Calculated properties

1. BiSbSeTe2, sheet, two layers, turned 180°, Te over Sb: optB86b-vdW (remark: doubtful) IP 5.04 eV
2. cubic RbGeBr3 in Pm-3m: rev-vdW-DF2 density ρ 3.99 g cm⁻³, E_hull (compound itself excluded from the hull) 25 meV/atom
3. tetragonal Tb2TiN2S2 in I4/mmm: r²SCAN density ρ 6.85 g cm⁻³, E_hull (compound itself excluded from the hull) 26 meV/atom
4. hexagonal NpZn2 in P6/mmm: GGA-PBE magnetic moment 1.39 Bohr magnetons per atom
5. RbNa2Mg2Sb4 in P4/nmm: r²SCAN ΔHf -0.52 eV per atom
6. orthorhombic disulfur dibromide in Aea2: DD-RSH-CAM with spin-orbit coupling theoretical Eg 3.69 eV
7. (11-20) hexagonal Au2AgSn surface in P-6m2, film thickness 6.2 Å: LDA surface energy per unit area 0.89 J/m2
8. cubic calcium fluoride in Fm-3m: LDA Voigt–Reuss–Hill shear modulus 47.51 GPa, Young's modulus (Voigt–Reuss–Hill average) 123.3 GPa, second-order elastic constant C11 186.2 GPa, second-order elastic constant C12 59.53 GPa, second-order elastic constant C44 39.13 GPa; vs expt.: shear modulus 42.5 GPa (fluorite), Young's modulus 110 GPa, C11 164 GPa (fluorite, single crystal), C12 43.98 GPa (single crystal, 298 K), C44 33.8 GPa (298 K, ultrasonic pulse superposition)
9. BiAsSe2Te, two-dimensional crystal, both in-plane lattice constants changed by -1%: GGA-PBE theoretical Eg (direct) 1.157 eV
10. hexagonal Ba2InAlO5 in P6_3/mmc: r2SCAN with independent particles and HSE06's gap, at long wavelengths zero-frequency birefringence at the independent-particle level 0.046, n(0) (IPA) 1.84
11. tetragonal potassium hexabromohafnate in I4/m: r2SCAN+rVV10 magnetic moment 0.00 Bohr magnetons per atom
12. orthorhombic Mn5Au3Ga in Amm2: r²SCAN density ρ 10.95 g cm⁻³, E_hull (compound itself excluded from the hull) 24 meV/atom, cohesive energy Ec 3.55 eV per atom, N(EF) 0.25 per eV per atom